| formula | space group | system | functional | remark | result | measured |
|---|---|---|---|---|---|---|
| HoFe2Ge2 | I4/mmm, No. 139 | - | r²SCAN | - | mean atomic volume 16.5 Å3/atom | - |
| FeNi6Pd2 | C2/m | - | r²SCAN | - | worst-axis ρ0λ 10.4 ×10⁻¹⁶ Ω m²; charge-current spin polarization Pj 54 % | - |
| SrZn2Sb2 | P-3m1, No. 164 | Zn self-interstitial (Zn_{i}), under the most favorable growth conditions for the defect | r²SCAN+rVV10 with HSE06 band edges | further charges may be stable | defect formation energy of the +2 charge state for EF at the valence band edge 2.02 eV; defect formation energy of the +1 charge state for EF at the valence band edge 1.52 eV; defect formation energy of the 0 charge state for EF at the valence band edge 1.63 eV | - |
| Mg4Ni2Sn5 | P2/m | - | r²SCAN | - | Ni-3d N(EF) per eV per Ni atom 0.37; Sn-5s N(EF) per eV per Sn atom 0.071; Sn-5p N(EF) per eV per Sn atom 0.38 | - |
| SnPSe3 | Pc, No. 7 | Te substituting for Se (TeSe) (site 6 of 6), 4.17% Te doping | LDA | doubtful: the cells may differ in a second way, such as a distortion that only some of them made, so their differences needn't come from the stated change | theoretical max. energy gap near EF 1.090 eV; theoretical HOMO-LUMO gap 1.090 eV | undoped SnPSe3 (Pc): band gap 2.0 eV (77 K) |
| Mn4BiSb3 | Pmm2, No. 25 | - | r²SCAN | - | shortest Mn–Sb bond length 2.79 Å; shortest Mn–Bi bond length 2.87 Å | - |
| C5H5Cl2Ru | C2/c | - | r²SCAN+rVV10 | - | electron band mass 17.00 m0 | - |
| Eu2FeSbO7 | Imma, No. 74 | - | r²SCAN+U | - | shortest Sb–O bond length 1.97 Å; shortest Fe–O bond length 2.02 Å; shortest Eu–O bond length 2.22 Å | - |